* amorphous (SiO₂)₀.₅₉₂(B₂O₃)₀.₁₈₃(TiO₂)₀.₂₂₅: r2SCAN (remark: a learned potential made the glass) static dielectric constant ε0 4.877
* La2AgIn8 in P4/mmm: r2SCAN K0 56 GPa
* (0001)-oriented Sc₂Ni₃Si surface in P6₃/mmc, No. 194, a half-occupied layer of Sc termination above 3 Ni: r2SCAN work function Φ 3.15 eV
* Ti4BC2 in Cmcm: r2SCAN 450 nm reflectance 45 %, 550 nm reflectance 47 %, 633 nm reflectance 50 %, 650 nm reflectance 50 %
* CuMgFeF6 in P42nm: r2SCAN+U shifted to the HSE06 gap calculated blueshift of the absorption onset from the bandgap 0.05 eV, absorption threshold for vertical transitions at α = 10 μm⁻¹ 1.33 eV, α at 589 nm (direct transitions only) 0.57 per μm
* LiLa₄CoO₈ in Cmmm, No. 65: r2SCAN+U valence-band separation Ev1 − Ev2 within the VBM spin channel 0.01 eV
* amorphous Ni70W30: r2SCAN (remark: a learned potential made the glass) material density 13.133 g cm⁻³, formation energy 0.134 eV/atom
* SrSnV2O8 in C2/c, V vacancy: r2SCAN with HSE06 band edges acceptor ionization energy (-/0) 2.92 eV, (-/0) level's depth below the conduction band minimum 1.94 eV, (2-/-) level relative to the valence band maximum 3.54 eV, (2-/-) level's depth below the conduction band minimum 1.32 eV, (5-/4-) level relative to the valence band maximum 3.78 eV, (5-/4-) level's depth below the conduction band minimum 1.08 eV
* Ag₂SiP₂ in I-42d, No. 122: r2SCAN static εr 14.2
* PbCdSnS3 in P3m1, -1.5% biaxial strain in the (0001) plane: MS2 mean atomic volume 23.2 A^3/atom
* Fm-3m Na2S(111) on P-3m1 Ag2BaS2(0001): r2SCAN+rVV10 with HSE06 band edges VBO (Na₂S − Ag₂BaS₂) -0.84 eV, CBO (Na₂S − Ag₂BaS₂) 0.76 eV
* MnSn₂F₁₁ in C2, No. 5: r2SCAN+U D_calc 4.67 g cm⁻³
* Rb₂Mg₃CdF₁₂ in R-3m, No. 166: r2SCAN absolute difference between majority- and minority-spin VBM energies 0.21 eV, opposite-spin conduction band edge above the CBM 6.51 eV
* LaMg₂Sn₂ in P4/mmm, No. 123: r2SCAN resistivity–mean free path product along the worst axis 25.4 ×10⁻¹⁶ Ω m²
* orthorhombic GdTiO₃: HSE06 calculated minimum vertical gap between the valence and conduction bands 2.10 eV
* Hf₂SnS₂Se₄ in P3m1, No. 156: DD-r2SCANH+SOC calculated bandgap 1.08 eV
* Sr₂IrAl₃ in P6₃/mmc, No. 194: r2SCAN DOS at the Fermi level (SOC included) 0.48 per eV per atom
* ordered Ba₀.₅Sr₀.₅F₂ in P4/mmm, No. 123: r2SCAN, at 300 K with vibrations vibrationally corrected r²SCAN volume at 300 K 18.31 A^3/atom
* YNi₃Al₉ in R32, No. 155: r2SCAN abs. cross section per particle volume (small sphere in water, 400–700 nm) 8.8 μm²/μm³, abs. cross section per particle volume (small sphere in water, 700–1350 nm) 4.1 μm²/μm³
* NaBaLaBr₆ in P3, No. 143: HSE06 heat of formation -2.23 eV/atom
* InAsS in P2₁/m, No. 11: r2SCAN + SOC (remark: The undoped crystal's own electrons and holes change the coefficient by 10 μV/K or more up to 10²⁰ per cm³ at 300 K, up to 10²⁰ at 600 K and up to 10²⁰ at 900 K, and the second set's often at heavier doping and lower temperature too. Those values, of which some even have their sign reversed, hang on the overlap, and on giving electrons and holes the same relaxation time. r2SCAN can close a real gap. HSE06 gives these bands no gap) undoped thermopower at 900 K with ∇T along the direction of best electrical conduction 57 μV/K, thermoelectric power of the undoped crystal along its second-best conducting axis at 600 K -147 μV/K, thermoelectric power of the undoped crystal along its second-best conducting axis at 900 K -176 μV/K
* Ba₂Mg₂Sb₃ in C2/m, No. 12: r2SCAN+rVV10 ΔE(VB1–VB2) 0.33 eV
* Ag(001) on V-terminated VB₂(0001): r2SCAN+rVV10 interfacial cleavage energy 3.03 J/m2, adhesion work (no more than twice the surface energy of the metal) 2.59 J/m2, angle of contact 0 °, equilibrium interfacial distance d0 2.24 Å
* IrPt in Pmma: MACE-MPA-0 (machine-learned potential) lowest optical phonon frequency at Γ (imaginary shown as negative) 52.09 cm^-1
* β-gallium(II) sulfide, electrons: r2SCAN + SOC peak relaxation-time-normalized power factor at 300 K 16 ×10¹⁰ W/(m K² s), peak relaxation-time-normalized power factor at 600 K 45 ×10¹⁰ W/(m K² s), peak relaxation-time-normalized power factor at 900 K 83 ×10¹⁰ W/(m K² s)
* Mg₄Ga₂Bi in I-4m2, No. 119: r2SCAN interband part of Im ε(ω) at a photon energy of 0.5 eV 118, interband part of Im ε(ω) at a photon energy of 0.75 eV 64, interband part of Im ε(ω) at a photon energy of 1 eV 40, interband part of Im ε(ω) at a photon energy of 1.25 eV 31, interband part of Im ε(ω) at a photon energy of 1.5 eV 33, interband part of Im ε(ω) at a photon energy of 2 eV 24
* Y₂CoTi₂N₅ in C2/m, No. 12: r2SCAN mean atomic volume 11.2 A^3/atom
* SnGeSi in I-4m2, No. 119, arsenic atom occupying a germanium lattice site, sublattice concentration 1/10: r2SCAN calculated max. energy gap near EF 0.206 eV, calculated occupied-unoccupied gap 0.000 eV
* C₂₄H₂₀Cl₂O₂ in P-1, No. 2: r2SCAN+rVV10 ΔE(VB1–VB2) 0.12 eV
* MgTa2O6 in P42/mnm, interstitial Ta: DD-RSH-CAM (remark: further charges may be stable) (3+/5+) level relative to the valence band maximum 4.07 eV, (3+/5+) level's depth below the conduction band minimum 1.49 eV, (0/+) level relative to the valence band maximum 4.55 eV, donor ionization energy (0/+) 1.01 eV
* LiF in Fm-3m, +1.6% biaxial strain in the (110) plane: PBEsol lowest optical phonon frequency at Γ (imaginary shown as negative) 270.1 cm^-1
* Cu3Au-type Pt₃Pb: LDA mean atomic volume 16.4 A^3/atom; vs experiment: volume = 16.71 Å³/atom (diffraction)